Calculated properties

ilmenite-type ZnTiO$_{3}$
functional: HSE06
calculated band gap: 4.77 eV
observed: band gap = 3.06 eV

intermetallic HfMnNi$_{6}$ (P6$_{3}$/mmc)
functional: r²SCAN
calculated band gap: 0.00 eV

RbHoMgBr$_{6}$ (rubidium holmium magnesium bromide) (P$\bar{3}$1c)
functional: HSE06
remark: 4f levels left out
calculated band gap: 5.69 eV

PtMoO$_{4}$ (platinum molybdenum oxide) (Pnc2)
functional: PBEsol+DMFT
calculated band gap: 0.00 eV

intermetallic Sc$_{5}$RuPd$_{4}$ (P4/mmm)
functional: r²SCAN
calculated band gap: 0.00 eV

Cu$_{2}$HgIn$_{2}$S$_{5}$ (copper mercury indium sulfide) (Cm)
functional: HSE06
calculated band gap: 0.81 eV

Li$_{2}$CdGeS$_{4}$ (I$\bar{4}$)
functional: HSE06
calculated band gap: 3.78 eV
observed: Li2CdGeS4 (Pmn21): band gap = 3.15 eV

Na2ZnSnS4 (I-42m)
functional: HSEsol
calculated band gap: 2.53 eV
observed: Na2ZnSnS4 (tetragonal, I-4): band gap = 3.1 eV

InGa$_{3}$S$_{4}$ (indium gallium sulfide) (P6$_{3}$/mmc)
functional: HSE06
calculated band gap: 2.25 eV

HfSnMgN (Cmcm)
functional: HSE06
calculated band gap: 0.00 eV

orthorhombic Al$_{2}$W$_{3}$O$_{12}$
functional: r²SCAN
calculated band gap: 5.03 eV

beta-Mo$_{2}$N, uniaxial strain ε = +2.4% along [110]
functional: MS1
calculated band gap: 0.00 eV
observed: unstrained Mo2N (phase not stated): band gap = 0 eV (a metal, no gap)